Computed values

r2SCAN meta-GGA predicts that Ni₆ScB₄ [I4̄2m] has a width of hyperbolic range of 0.00 eV and a mean interband ε2 from 800 to 2500 nm of 52. HSE06 hybrid DFT gives Fe₂CrCSn [P4/mmm] (biaxially strained by -2% in the (001) plane) a magnetic moment of 1.35 μB/atom. r2SCAN meta-GGA gives Al₂YSi₂ [P3̄m1] a volume of 20.0 Å³/atom. Experiment gives Al2YSi2 (P-3m1) a volume of 20.06 Å³/atom (diffraction). r2SCAN meta-GGA predicts that Y₆P₃As₂Bi [C2/m] has a formation energy of -1.71 eV/atom. SCAN gives Li2BeF4 [R-3] a lattice constant a of 13.226 Å and a lattice constant c of 8.830 Å. As measured, Li2BeF4 (R-3) has a = 13.29, c = 8.91 Å (Be2SiO4 type, single crystal, hexagonal cell, single-crystal X-ray diffraction). r2SCAN meta-GGA predicts that RuFeV₆ [Cmmm] has an elastic constant (C44) of 138 GPa, an elastic constant (C55) of 66.4 GPa and an elastic constant (C66) of 66.8 GPa. r2SCAN+rVV10 predicts that C₈H₁₅F₆N₂P [P2₁/m] has a volume of 8.9 Å³/atom. r2SCAN + spin-orbit coupling predicts that K4Ru(NO2)6 [R-3] has a valence spin splitting of 0.00 meV, a valence spin splitting coefficient α of 0.00 eV Å, a conduction spin splitting of 0.00 meV and a conduction spin splitting coefficient α of 0.00 eV Å. EV93 gives AgLi₂F₃ [P3̄m1] (under 3 GPa pressure) (remark: doubtful) a hole mass (harmonic mean over directions) of 3.072 m_e. r2SCAN with HSE06 band edges gives V_Al in Al₂GaN₃ [Cm] (crystallographic site 2a located at 0.39, 0, 0.28) a zero phonon line (electron capture at charge -2) of 1.77 eV, a relaxation energy (electron capture at charge -2) of 0.70 eV, a mean phonon energy (electron capture at charge -2) of 82 meV, a lower bound on the Huang Rhys factor (electron capture at charge -2) of 8.5, a classical barrier to nonradiative capture (electron capture at charge -2) of 0.41 eV and an emission peak if radiative (electron capture at charge -2) of 1.07 eV. r2SCAN meta-GGA gives ceria (ceric oxide) (for T = 300 K) a lattice thermal conductivity of 14 W/(m K), an isotopically pure lattice thermal conductivity of 14 W/(m K), a lattice thermal conductivity in 100 nm grains of 11 W/(m K), a lattice thermal diffusivity of 5.4 mm²/s, an isochoric heat capacity of 2.56 MJ/(m³ K) and a heat capacity weighted anharmonic linewidth percent of frequency of 2.2. Experiment gives it a thermal conductivity of 12 W/(m K) (300 K, technical insulator ceramic, not fully dense). r2SCAN meta-GGA predicts that CaHf15O31 [P1] has an energy above hull of 48 meV/atom, a cohesive energy of 7.69 eV/atom, a density of 9.54 g/cm³, a formation energy with spin-orbit coupling of -3.733 eV/atom and a cohesive energy with spin-orbit coupling of 7.57 eV/atom. HSE06 hybrid DFT predicts that Sn₄NbTa [I422] (biaxially strained by +3% in the (110) plane) has a volume of 23.1 Å³/atom. r2SCAN + spin-orbit coupling gives p-type conduction in AlAgSiO₄ [I4̄] (remark: The holes are so heavy that they may hop rather than move in bands, which the calculation assumes) a Seebeck coefficient at 600 K (doping 1e+18 per cm³) of 843 μV/K, a Seebeck coefficient at 600 K (doping 1e+19 per cm³) of 644 μV/K, a Seebeck coefficient at 600 K (doping 1e+20 per cm³) of 446 μV/K and a Seebeck coefficient at 600 K (doping 1e+21 per cm³) of 247 μV/K. DD-r2SCANH with spin-orbit coupling gives Sn₂SrO₃ [Pcca] an excess of the least direct gap over the band gap by DD-r2SCANH of 0.25 eV. r2SCAN meta-GGA gives InCuPtMg [F4̄3m] a density of states within about 0.2 eV of the Fermi level of 0.279 states/eV per atom and a mean Fermi velocity of 11.87 10⁵ m/s. r2SCAN meta-GGA gives PdNiCe₂Ge₄ [Amm2] an electrons per atom (filled shells, Ce 5d) of 2.2, a band centre from the Fermi level (filled shells, Ce 5d) of -2.65 eV, an electrons per atom (filled shells, Ce 4f) of 1.1, a band centre from the Fermi level (filled shells, Ce 4f) of -0.38 eV, an electrons per atom (filled shells, Ni 3d) of 8.9 and a band centre from the Fermi level (filled shells, Ni 3d) of -2.23 eV. r2SCAN meta-GGA gives AlMn₂Te₄ [Pnma] a density of 5.37 g/cm³, an energy above competing phases of 38 meV/atom, a cohesive energy of 3.25 eV/atom and a states at Fermi level of 0.35 per eV per atom. r2SCAN+U predicts that Mo₂CaO₄ [Pmmn] has a volume of 13.4 Å³/atom. r2SCAN meta-GGA gives Fe_Ga (site 1 of 4) in Ga₆PAs₅ [Pmm2] (1/24 substitution) a lattice constant a of 3.978 Å, a lattice constant b of 11.95 Å, a lattice constant c of 5.624 Å, a mean distance from the doped site to its 4 nearest neighbours of 2.409 Å and a change in volume per atom of -0.069 %. r2SCAN with HSE06 band edges gives the AuPt/HfO₂ interface (remark: a learned potential made the glass; doubtful) a hole barrier of 2.80 eV. r2SCAN meta-GGA predicts that GdP₅ [P2₁/m] (for T = 300 K) has a median free path (heat carriers) of 77 nm, a median speed (heat carriers) of 2.8 km/s and a median lifetime (heat carriers) of 23 ps. r2SCAN+U gives a (100)-oriented Mn₅O₈ surface [C2/m] (on: cation) an adsorption energy of CO on a metal or metalloid ion of -0.59 eV, an adsorption energy of H2O on a metal or metalloid ion of -0.96 eV and an adsorption energy of CO on a metal or metalloid ion less that of H2O of 0.38 eV. r2SCAN+rVV10 with HSE06 band edges predicts that the Ca₃GeO(110) [Imma]/SrZnO₂(001) [Pnma] heterojunction, fit 2 has a valence offset (film less substrate) of 3.88 eV and a conduction offset (film less substrate) of 0.633 eV. r2SCAN meta-GGA predicts that hafnium titanate [P2₁2₁2] has an energy above hull of 44 meV/atom, a cohesive energy of 7.25 eV/atom, a density of 7.15 g/cm³ and a formation energy with spin-orbit coupling of -3.518 eV/atom. In the lab, HfTiO4 (Pbcn) shows a density of 7.21 g/cm³. In the lab, HfTiO4 (orthorhombic alpha-PbO2 type, disordered, Pbcn) shows a formation enthalpy of -2034 kJ/mol, or -3.513 eV/atom (powder, 298 K, oxide-melt solution calorimetry with tabulated oxide enthalpies). r2SCAN meta-GGA gives Ti3W10C13 [P-6] a density of 13.03 g/cm³, an energy above competing phases of 256 meV/atom, a cohesive energy of 7.54 eV/atom and a states at Fermi level of 0.46 per eV per atom. r2SCAN + spin-orbit coupling gives mobile electrons in CdCu₂GeTe₂S₂ [C2] (remark: The undoped crystal's own electrons and holes change the coefficient by 10 μV/K or more up to 10¹⁸ per cm³ at 600 K and up to 10¹⁹ at 900 K, and the second set's often at heavier doping and lower temperature too. Those values hang on the gap, and on giving electrons and holes the same relaxation time. r2SCAN usually makes a gap too narrow. HSE06 gives these bands a gap of 0.97 eV) a Seebeck coefficient at 300 K (doping 1e+18 per cm³) of -202 μV/K, a Seebeck coefficient at 300 K (doping 1e+19 per cm³) of -81 μV/K and a Seebeck coefficient at 300 K (doping 1e+20 per cm³) of -65 μV/K. r2SCAN shifted to the HSE06 gap predicts that Ra₂NpO₁₀P₂ [C2/m] has a refractive index at long wavelengths of 1.71, an electronic permittivity of 2.93, a refractive index at 589 nm of 1.73, a birefringence at long wavelengths of 0.066, a birefringence at 589 nm of 0.059 and a Abbe number of 43. r2SCAN meta-GGA gives Rh₃Co₃V₂ [Pmmm] a mean Bader charge (V) of 1.19 e, a mean Bader charge (Co) of -0.05 e and a mean Bader charge (Rh) of -0.74 e. r2SCAN meta-GGA gives AlGaTi₆ [P6̄m2] an absorption of a small sphere in water (400 to 700 nm) of 13 μm²/μm³ and an absorption of a small sphere in water (700 to 1350 nm) of 5.0 μm²/μm³. r2SCAN meta-GGA predicts that In₃Ag₂La [C2/m] has an interband ε2 (0.5 eV) of 74, an interband ε2 (0.75 eV) of 56, an interband ε2 (1 eV) of 51, an interband ε2 (1.25 eV) of 38, an interband ε2 (1.5 eV) of 32 and an interband ε2 (2 eV) of 23. HSE06+BSE predicts that mercuric silicofluoride [R3̄] (lattice parameters set to HgGeF₆ values) has a binding energy of the lowest direct exciton of 1.870 eV, an energy of the lowest bright exciton of 4.506 eV and a refractive index at 589 nm with excitons of 1.582.